Calculated properties

Task: estimate the DFT (PBEsol) result for Y2CdH2 (space group I4/mmm).
Answer: enthalpy of formation -0.6 eV/atom

Task: estimate the DFT (PBE) result for Al3BP4 (space group P-43m).
Answer: minimum optical phonon frequency ω_min at the Γ point (imaginary modes negative) 157.1 cm-1 and average ε∞ 9.277

Q: What does r2SCAN meta-GGA give for antiperovskite La3AlN?
A: The density ρ is 5.73 g/cm3, the E_hull (compound itself excluded from the hull) is -65 meV/atom, the atomization energy per atom is 4.92 eV/atom and the D(EF) is 0.46 per eV per atom.

Q: What does r2SCAN meta-GGA give for ScCuSi (space group Pnma)?
A: The net spin moment is 0.0 μ_B/atom.

Task: estimate the r2SCAN meta-GGA result for HfMn2 (space group P63/mmc).
Answer: volume 16 Å³ per atom
Experimentally, it has a volume of 14.79 Å³/atom (diffraction).

Q: What does DFT (PBEsol) give for ordered WGe0.5Si1.5 (space group P4mm)?
A: The K0 is 221 GPa.

Q: What does DFT (PBEsol) give for YSc3GaN5 (space group Cm)?
A: The orientationally averaged effective hole mass (harmonic average) is 0.504 mₑ.

Task: estimate the HSE06 hybrid DFT result for Mg2Al2SbSe5 (space group R-3m).
Answer: calculated energy gap 1.1 eV

Q: What does r2SCAN+rVV10 give for NaSn2Sb2 (space group R-3m)?
A: The density ρ is 5.54 g/cm3, the E_hull (compound itself excluded from the hull) is 0 meV/atom, the atomization energy per atom is 2.93 eV/atom and the D(EF) is 0.45 per eV per atom.

Q: What does DFT (PBE) give for Ta3Mo (space group Fm-3m)?
A: The calculated energy gap is 0.0 eV.

Task: estimate the PET-OMAD, quasi-harmonic to first order (on a structure that the potential relaxed and DFT didn't) result for orthorhombic NiGe.
Answer: average linear thermal expansion coefficient at room temperature (machine-learning potential) 13.3 ppm/K, linear thermal expansion coefficient along the a axis at room temperature from a machine-learning potential 15.4 ppm/K, αb (300 K, MLIP) -7.1 ppm/K and linear thermal expansion coefficient αc at room temperature calculated with a machine learning interatomic potential 31.6 ppm/K

Task: estimate the DFT (PBEsol) result for ZrTi2N3 (space group P-3m1).
Answer: ρ0λ along c 6.996 10⁻¹⁶ Ω m²

Task: estimate the PET-OMAD-S (machine-learned potential) result for Li2RhAl (space group F-43m).
Answer: vL (polycrystal) 5.456 km/s, S-wave velocity of the polycrystalline material 2.906 km/s and elastic Debye temperature θD 410.5 K

Task: estimate the r2SCAN+rVV10 result for SrHfN2 (space group P63/mmc).
Answer: density ρ 8.69 g/cm3, E_hull (compound itself excluded from the hull) -95 meV/atom and atomization energy per atom 6.24 eV/atom

Task: estimate the r2SCAN meta-GGA result for RhGe3O8 (space group Cmmm).
Answer: enthalpy of formation -1.6 eV/atom

Q: What does r2SCAN meta-GGA give for SrRh2Cu3 (space group Cmmm)?
A: The largest local moment is 0.39 μ_B, the saturation magnetization is 0.00 T, the absolute spin polarisation at the Fermi level is 0.0 % and the energy by which FM order is favored over the best competing order is -5.6 meV per magnetic atom.

Q: What does r2SCAN+rVV10 give for WAs2Te2 (space group P3m1)?
A: The static dielectric constant κ is 13.

Q: What does DFT (PBE) give for half-Heusler MnPtSb?
A: The density ρ is 10.20 g/cm3, the E_hull (compound itself excluded from the hull) is 61 meV/atom, the atomization energy per atom is 4.38 eV/atom and the D(EF) is 0.32 per eV per atom.
As measured, it has a density of 10.38 g/cm³ (C1b, slowly cooled from 850 C, ordered).

Q: What does HSE06 hybrid DFT give for BiCdO3 (space group P21/c)?
A: The calculated Eg (direct) is 2.32 eV.

Task: estimate the r2SCAN meta-GGA result for PbFCl-type ZrOS.
Answer: K0 179 GPa

Q: What does HSE06 hybrid DFT give for SrBr2 (space group Pnma)?
A: The calculated energy gap is 5.7 eV.

Task: estimate the LAK result for Ga2AlAsSb2 (space group Imm2).
Answer: orientationally averaged effective hole mass (harmonic average) 0.138 mₑ

Task: estimate the r2SCAN meta-GGA result for Sr2GaNbO6 (space group I4/m).
Answer: density ρ 5.88 g/cm3, E_hull (compound itself excluded from the hull) -28 meV/atom and atomization energy per atom 5.97 eV/atom

Q: What does r2SCAN+rVV10 give for tetragonal KN3?
A: The K0 is 27 GPa.
As measured, it has a bulk modulus of 18.6 GPa (powder, X-ray equation of state).

Task: estimate the HSE06 hybrid DFT result for TlCl (space group P63/mmc).
Answer: calculated Eg (direct) 2.81 eV
As measured, TlCl (CsCl structure, Pm-3m) has a smallest direct gap of 3.41 eV (4.2 K, X6+ to X6-).

Q: What does r2SCAN meta-GGA give for Ta4GeB4C (space group R3m)?
A: The calculated energy gap is 0.0 eV.

Q: What does r2SCAN+rVV10 give for La3Cu3Bi4 (space group I-43d)?
A: The density ρ is 9.52 g/cm3, the E_hull (compound itself excluded from the hull) is 5 meV/atom and the atomization energy per atom is 4.31 eV/atom.

Q: What does VASP (PBEsol with hybrid band edges) give for a 4H-SiC crystal grown at 2175 °C (anion share 1) with Al incorporated at 10^17 cm⁻³ (remark: in holes, at the solubility limit)?
A: The common logarithm of the doping limit per cubic centimetre is 17.98.

Q: What does r2SCAN meta-GGA give for La5AcIn2 (space group I4/mmm)?
A: The density ρ is 7.10 g/cm3, the E_hull (compound itself excluded from the hull) is 27 meV/atom, the atomization energy per atom is 3.85 eV/atom and the D(EF) is 1.62 per eV per atom.

Task: estimate the r2SCAN meta-GGA result for TaVO5 (space group P4/n).
Answer: enthalpy of formation -2.8 eV/atom

Task: estimate the r2SCAN meta-GGA result for HgBC4N4 (space group R-3).
Answer: net spin moment 0.0 μ_B/atom

Task: estimate the r2SCAN meta-GGA result for PtIn (space group P6/mmm).
Answer: density ρ 12.54 g/cm3, atomization energy per atom 4.65 eV/atom and D(EF) 0.24 per eV per atom